Calculated properties

Within PBEsol, MoRuSi (F$\bar{4}$3m) is found to have a volume per atom of 16 Å³/atom.

Within SevenNet-0 (machine-learned potential), ScAgS$_{2}$ (P3m1) is found to have a volume per atom of 21 Å³/atom.

Within PBEsol, CsCu$_{2}$VSe$_{4}$ (Ama2) is found to have a volume per atom of 26 Å³/atom.

LaRu$_{2}$Si$_{2}$N (I4/mmm) was studied in r2SCAN, where its volume per atom equals 16 Å³/atom.

Mg$_{5}$Sb$_{2}$Te$_{2}$ (P$\bar{3}$m1) was studied in rev-vdW-DF2, where its volume per atom equals 26 Å³/atom.

Cs$_{3}$Cr$_{4}$O$_{12}$ (R3) was studied in r2SCAN+rVV10, where its volume per atom equals 17 Å³/atom.

Na$_{2}$(NO$_{3}$)(OH) (P1) was studied in r2SCAN+rVV10, where its volume per atom equals 12 Å³/atom.

Ti5VGe2B (Amm2) was studied in r2SCAN, where its volume per atom equals 15 Å³/atom.

In$_{2}$PN (P$\bar{4}$m2) was studied in PBEsol, where its volume per atom equals 20 Å³/atom.

Within PBE, ThRuH$_{3}$ (Pm$\bar{3}$m) is found to have a volume per atom of 11 Å³/atom.

3R-CuInO$_{2}$ (at 3 GPa) was studied in PBEsol, where its volume per atom equals 13 Å³/atom. When CuInO2 (R-3m) at ambient pressure is measured, the volume is 13.60 Å³/atom (diffraction).

Within r2SCAN, HfMoCO (P3m1) is found to have a volume per atom of 11 Å³/atom.

RaHgPo2 (I4/mcm) was studied in r2SCAN+rVV10, where its volume per atom equals 37 Å³/atom.

Within r2SCAN+rVV10, Ag(NH$_{3}$)Br (P2$_{1}$/m) is found to have a volume per atom of 13 Å³/atom. In the lab, it shows a volume of 13.75 Å³/atom (100 K, diffraction).

Mo$_{2}$OBr$_{4}$ (C2/m) was studied in r2SCAN+U+rVV10, where its volume per atom equals 25 Å³/atom.

Within r2SCAN, NdNiSb (P6$_{3}$mc) is found to have a volume per atom of 23 Å³/atom.

NaCa$_{2}$YPb$_{2}$ (P$\bar{4}$m2) was studied in r2SCAN, where its volume per atom equals 34 Å³/atom.

YMgGa (P-62m) was studied in r2SCAN, where its volume per atom equals 22 Å³/atom. In experiments on it, the volume is 22.47 Å³/atom (293 K, diffraction).

Ba$_{2}$OI$_{2}$ (Ibam) was studied in PBE, where its volume per atom equals 37 Å³/atom.

Within TPSS, Sc2InN3 (P-3m1) is found to have a volume per atom of 12 Å³/atom.

SrPt$_{3}$Si (P4mm) was studied in r2SCAN, where its volume per atom equals 19 Å³/atom.

Within PBEsol, AuZn$_{2}$ (Fm$\bar{3}$m) is found to have a volume per atom of 18 Å³/atom.

Within r2SCAN+rVV10, TiNb2Br6 (P1) is found to have a volume per atom of 25 Å³/atom.

Within PBE, V$_{2}$WMo$_{6}$Zn (R$\bar{3}$m) is found to have a volume per atom of 15 Å³/atom.

Within Vashishta (force field), cubic InP (F$\bar{4}$3m) (at 8 GPa) is found to have a volume per atom of 23 Å³/atom. In experiments on InP (F-43m) at ambient pressure, the volume is 25.27 Å³/atom (diffraction).

Within r2SCAN, TlHfTeSe (P3m1) is found to have a volume per atom of 31 Å³/atom.

Within PBE, BiVO$_{4}$ (P4/nbm) is found to have a volume per atom of 13 Å³/atom. Experiment gives BiVO4 (Pbcn) a volume of 13.51 Å³/atom (diffraction).

Within r2SCAN, BaGa$_{2}$SnSe$_{6}$ (P1) (no spin) is found to have a volume per atom of 29 Å³/atom.

Lu$_{3}$AlO$_{6}$ (Cmc2$_{1}$) was studied in r2SCAN, where its volume per atom equals 12 Å³/atom.

Mo$_{2}$TaC$_{2}$N (P$\bar{3}$m1) was studied in PBEsol, where its volume per atom equals 10 Å³/atom.

Within r2SCAN, CaNiF$_{3}$ (Pm$\bar{3}$m) is found to have a volume per atom of 13 Å³/atom.

Within PET-OMAD-S+D3(BJ) (machine-learned potential), GeSiC$_{2}$ (R3m) (+1% biaxial strain in the (0001) plane) is found to have a volume per atom of 12 Å³/atom.